Simulation summary

Formula  Space group  Case  measured  Method  Remark  Result
amorphous Ge–Si–Sb–Te (24 at.% Ge, 16 at.% Si, 15 at.% Sb and 45 at.% Te)  -  -  -  r2SCAN with HSE06's shift  a learned potential made the glass  optical constant n at 1550 nm 4.236
Na₂PtO₂  Immm  at T = 300 K  -  DFT-r2SCAN  -  third-order anharmonic force in classically sampled thermal configurations as a percent of the harmonic force 20; Γ_4ph as a percentage of Γ_total for heat-carrying phonons 13; coherence contribution to lattice thermal conductivity in percent 1
Ba₇Zr₆TiO₂₁  R-3  -  -  DFT-r2SCAN  -  average volume per atom 14.6 Å^3/atom
BaCo2(PO4)2  R-3  at 600 K  -  r2SCAN+U  -  frequency at which the normalised accumulated lattice thermal conductivity for 100 nm crystallites reaches 50% 85 cm-1; frequency at which the normalised accumulated lattice thermal conductivity for 100 nm crystallites reaches 90% 358 cm-1
Ti₂Ni₃In₂  R-3m  -  -  DFT-r2SCAN  -  elastic constant C11 211 GPa; elastic constant C12 96.9 GPa; elastic constant C13 76.8 GPa; elastic constant C33 193 GPa; elastic constant C44 47.8 GPa; elastic constant C14 -2.2 GPa
K2NiF4-type Sr₂TiO₄  -  -  volume = 13.58 Å³/atom (diffraction)  RPBE  -  average volume per atom 14.3 Å^3/atom
Sc₃BiSb₂  C2/c  -  -  r2SCAN+rVV10  -  density of states at the Fermi energy including spin-orbit interaction 0.16 per eV per atom
H-phase Ti₂AlC  -  -  -  DFT-r2SCAN  -  electrical resistivity of a square nanowire 8 nm wide at 300 K (r2SCAN, with any SOC correction) 16.8 micro-ohm cm; Drude transport lifetime τ_tr at T = 300 K 28.1 fs; ρ_ph(77 K) from Ziman's formula (r2SCAN, with any SOC correction) 0.66 micro-ohm cm; r2SCAN plasma frequency 3.95 eV; relative increase in electron-phonon resistivity with temperature at 300 K in r²SCAN (spin-orbit correction included, if any) 0.449 % per K; resistivity along the most resistive direction divided by that along the least resistive (r²SCAN, any spin-orbit correction included) 3.95
NiV₃(PO₄)₆  P1  -  -  r2SCAN+U  -  average volume per atom 12.4 Å^3/atom
Eu₂RhH₇  C2/c  -  -  DFT-r2SCAN  -  saturation magnetisation μ_0M_s 1.46 T; spin polarization at the Fermi level 100 %
Ca₃(BO₃)P  P6₃/mmc  at T = 600 K  -  DFT-r2SCAN  -  phonon thermal conductivity 1.8 W/(m·K); lattice thermal conductivity κ_l in the absence of isotopic disorder 1.8 W/(m·K); phonon thermal conductivity κ_ph in grains of size 100 nm 1.6 W/(m·K); thermal diffusivity of the lattice 0.79 mm²/s; C_V 2.27 MJ/(m³ K); anharmonic phonon line width in % of frequency (heat-capacity-weighted average) 6.4
LaPdAgIn  R3m  -  -  DFT-r2SCAN  -  400–700 nm absorption cross section per volume of a sphere in water in the small-particle limit 25 μm²/μm³; 700–1350 nm absorption cross section per volume of a sphere in water in the small-particle limit 5.8 μm²/μm³
Pd₃Au₄Zn₂  C2/m  -  -  DFT-r2SCAN  -  EFG tensor eigenvalue V_zz for Zn -3.43 ×10²¹ V/m²; Zn quadrupolar asymmetry parameter η_Q 0.16; Zn quadrupolar coupling magnitude 10.1 MHz; Zn NQR frequency ν_NQR (highest line) 3.02 MHz
AgC3N2H6S  P-1  -  -  DFT-HSE06  -  calculated VBM–CBM gap 4.41 eV
NaLiScCl₅  C2/c  -  -  r2SCAN+rVV10 shifted to the HSE06 gap  -  refractive index n (λ → ∞) 1.72; ε_∞ 2.95; real refractive index (589 nm) 1.75; birefringence Δn at long wavelengths 0.018; birefringence at 589 nm 0.019; Abbe no. 33
SrGa₅  P6/mmm  -  -  r2SCAN with the coupling to phonons  -  electronic heat capacity coefficient γ_el (r2SCAN functional) 13.97 mJ/(mol K²)
Ca₈AlSn₂  Immm  -  -  DFT-r2SCAN  -  shortest Ca–Al bond length 3.08 Å; shortest Ca–Sn bond length 3.36 Å; minimum Ca–Ca interatomic distance 3.44 Å
InNbF6  R-3m  -  -  DFT-r2SCAN  -  m_n* parallel to the (001) plane 7.7 m_e; electron effective mass along c 14 m_e
ordered Mg₀.₂Cd₀.₈S  I-4m2  -  -  DFT-HSE06  -  E_f -0.94 eV atom⁻¹
FeRuP₄  P2/m  at T = 300 K  -  DFT-r2SCAN  -  phonon thermal conductivity 44 W/(m·K); lattice thermal conductivity κ_l in the absence of isotopic disorder 47 W/(m·K); phonon thermal conductivity κ_ph in grains of size 100 nm 25 W/(m·K); thermal diffusivity of the lattice 18 mm²/s; C_V 2.49 MJ/(m³ K); anharmonic phonon line width in % of frequency (heat-capacity-weighted average) 0.29
a-Al₀.₅Hf₀.₅O₁.₀₇N₀.₄₆/GaN heterojunction  -  -  -  r2SCAN with hybrid band edges  a learned potential made the glass  valence band offset (VBO, barrier for holes from GaN into Al₀.₅Hf₀.₅O₁.₀₇N₀.₄₆) 0.150 eV
amorphous germanium-antimony-tellurium-selenium (22.2 at.% Ge, 22.2 at.% Sb, 11.1 at.% Te and 44.4 at.% Se)  -  -  -  r2SCAN+rVV10  a learned potential made the glass  Born effective charge averaged over Ge atoms 2.18 e; Born effective charge averaged over Sb atoms 2.48 e; Born effective charge averaged over Se atoms -1.91 e; Born effective charge averaged over Te atoms -1.64 e
La3Gd5O12  I212121  at 600 K  -  DFT-r2SCAN  -  frequency at which the normalised accumulated lattice thermal conductivity for 100 nm crystallites reaches 50% 53 cm-1; frequency at which the normalised accumulated lattice thermal conductivity for 100 nm crystallites reaches 90% 121 cm-1
CoPtSbO₆  P-31c  -  -  r2SCAN+U  -  magnitude of m_s(Co) with SOC 2.72 Bohr magnetons; magnitude of m_s(Pt) with SOC 0.17 Bohr magnetons; net μ_spin (SOC) 3.84 μB per formula unit
ordered CdSe₀.₂₅Te₀.₇₅  P3m1  -  -  DFT-PBEsol  -  average volume per atom 32.4 Å^3/atom
BaWO₄  P2₁/m  -  BaWO4 (tetragonal, I41/a): density = 6.4 g/cm³, formation enthalpy = -1634 kJ/mol  DFT-r2SCAN  -  convex hull distance ΔE_hull 85 meV/atom; atomisation energy per atom 6.35 eV atom⁻¹; density 7.13 g/cm3; E_form (SOC) -2.781 eV atom⁻¹
Mg₂In₂Se₅  P-3m1  Sn dopant on an In site, at the chemical potential limit most favorable to the defect  -  r2SCAN+rVV10 with HSE06 band edges  further charges may be stable  E_form (E_F at midgap) 0.40 eV
Sc₃Ag₂  I4/mmm  -  -  DFT-r2SCAN  -  Sc 3d partial density of states at the Fermi level per eV per Sc atom 0.79; Ag 4d partial density of states at the Fermi level per eV per Ag atom 0.055
ThNCl  P4/nmm  -  -  r2SCAN shifted to the HSE06 gap  -  direct absorption edge (α = 1 μm⁻¹) 4.63 eV; calculated E_onset − E_g 1.01 eV; direct absorption edge (α = 10 μm⁻¹) 4.98 eV; direct absorption coefficient at 589 nm 0.00 per μm; ideal PCE at 0.5 μm absorber thickness (direct transitions only) 0.0 %
Er₃Ag₃Ga₈  Immm  -  -  DFT-r2SCAN  -  average volume of erbium atoms by Bader partitioning 16.8 Å³; average volume of silver atoms by Bader partitioning 19.4 Å³; average volume of gallium atoms by Bader partitioning 18.7 Å³
Hf₆IrIn₂  P-62m  -  -  DFT-r2SCAN  -  rigidity modulus 55.4 GPa; Young's modulus 144 GPa; Poisson's ratio σ 0.30; density 12.9 g/cm3; bulk modulus 123 GPa; elastic anisotropy (universal index) 0.54
Sr₃B₂S₆  C2/c  H interstitial  -  DFT-HSE06  -  (-/+) level relative to the valence band maximum 1.45 eV; (-/+) level's depth below the conduction band minimum 1.85 eV